crystal; symmetry; system; method; remark; result; experiment
ordered MgZr0.5Ti0.5; P4mm; -; r2SCAN meta-GGA; -; "imaginary part of the dielectric constant due to interband transitions at 0.5 eV 38; imaginary part of the dielectric constant due to interband transitions at 0.75 eV 48; imaginary part of the dielectric constant due to interband transitions at 1 eV 44; imaginary part of the dielectric constant due to interband transitions at 1.25 eV 41; imaginary part of the dielectric constant due to interband transitions at 1.5 eV 38; imaginary part of the dielectric constant due to interband transitions at 2 eV 28"; -
Sr3ZnON2; P4/mmm; -; r2SCAN+rVV10; -; magnetic moment per atom 0.00 μB/atom; -
AlN; F-43m; +2.4% shear strain between [001] and [110]; AM05; without LO-TO splitting; highest-frequency Γ mode without LO–TO splitting 659 cm^-1; AlN (F-43m): highest zone-centre phonon = 646 cm⁻¹ (film, infrared spectroscopic ellipsometry)
LaNiZn; Pnma; -; r2SCAN meta-GGA; -; DOS at E_F 0.69 per eV per atom; -
BiInPd2Zr2; I-42d; -; r2SCAN meta-GGA; -; "rms vibrational amplitude of zirconium in the c direction at 298 K 0.071 Å; Zr RMS displacement ⊥ c at 298 K 0.072 Å; rms vibrational amplitude of palladium in the c direction at 298 K 0.075 Å; Pd RMS displacement ⊥ c at 298 K 0.075 Å; rms vibrational amplitude of indium in the c direction at 298 K 0.074 Å; In RMS displacement ⊥ c at 298 K 0.077 Å"; -
tetragonal BiOF (001)/trigonal MgO2H2 (0001) interface; -; -; r2SCAN+rVV10 with HSE06 band edges; -; "VBM of the film relative to the substrate -1.27 eV; CBM of the film relative to the substrate -3.61 eV"; -
IrNi2O6Zn; R3; -; r2SCAN+U; -; stiffness matrix element C15 -12.5 GPa; -
C54 TiGe2; Fddd; (001) surface; DFT (PBEsol); -; surface energy σ 1.75 J m-2; -
Mg4NiPt2; R-3m; -; r2SCAN meta-GGA; -; "lightness (L*) 81; CIELAB red-green coordinate a* 3; CIELAB b* -2; C* (CIELAB color) 4"; -
O8SnZr3; P-43m; -; r2SCAN meta-GGA; signs depend on the cell's orientation; electronic EO coefficient r41^el 0.74 pm/V; -
BiRbTe2; R-3m; -; r2SCAN+rVV10; -; "rms vibrational amplitude of rubidium in the c direction at 298 K 0.140 Å; Rb RMS displacement ⊥ c at 298 K 0.155 Å; rms vibrational amplitude of bismuth in the c direction at 298 K 0.134 Å; Bi RMS displacement ⊥ c at 298 K 0.122 Å; rms vibrational amplitude of tellurium in the c direction at 298 K 0.118 Å; Te RMS displacement ⊥ c at 298 K 0.121 Å"; -
cubic InAs (100)/cubic CuI (100) interface, lattice match 2; -; -; r2SCAN+rVV10 with HSE06 band edges; not checked against measurements; "VBM of the film relative to the substrate -0.17 eV; CBM of the film relative to the substrate -2.43 eV"; -
GaLa2Ni2; Cmmm; -; r2SCAN meta-GGA; -; "mean Bader effective charge Q_B of La 1.28 e; mean Bader effective charge Q_B of Ni -0.83 e; mean Bader effective charge Q_B of Ga -0.89 e"; -
Al4AuNa3O24Si8; P2; -; HSE06 hybrid DFT; -; calculated E_gap 4.44 eV; -
AsW; Cmcm; -; DFT (PBEsol); -; density of states N(E) averaged over approximately E_F ± 0.4 eV 0.567 states/eV per atom; -
In4Pd2SrY; Amm2; -; r2SCAN meta-GGA; -; "lightness (L*) 78; CIELAB red-green coordinate a* -1; CIELAB b* 0.00; C* (CIELAB color) 1"; -
Al6Co5Ru; Cmmm; -; SevenNet-0 (machine-learned potential); -; volume 12.0 Å3/atom; -
ordered Zn0.25Hg0.75S; I-42m; -; HSE06 hybrid DFT; -; calculated direct band gap 0.970 eV; -
Cl6CsNaPt; P312; -; r2SCAN+rVV10; -; average electron effective mass 7.70 m_0; -
C16H14INO; P2_1; -; r2SCAN+rVV10; -; "mean Bader effective charge Q_B of C 0.07 e; mean Bader effective charge Q_B of H 0.10 e; mean Bader effective charge Q_B of O -1.17 e; mean Bader effective charge Q_B of N -1.33 e; mean Bader effective charge Q_B of I 0.11 e"; -
amorphous SiO2–RhTi interface; -; -; r2SCAN with HSE06 band edges; "a learned potential made the glass; doubtful"; Schottky barrier to the valence band 5.133 eV; -
NSbSr4Te; Cmcm; at 600 K; r2SCAN+rVV10; -; "lattice thermal conductivity κ_L in the a direction 1.2 W m⁻¹ K⁻¹; b-axis lattice thermal conductivity 0.67 W m⁻¹ K⁻¹; c-axis lattice thermal conductivity 1.2 W m⁻¹ K⁻¹"; -
LiNb3O8; P2_1/c; -; r2SCAN meta-GGA; -; average electron effective mass 4.50 m_0; -
tetragonal PbTiO3 (100) deposited on hexagonal Sr3GaN3 (10-11); -; -; r2SCAN+rVV10; -; "work of separation per unit area 1.62 J m-2; d_min (film–substrate) 1.80 Å; interface dipole potential step ΔV 2.50 eV"; -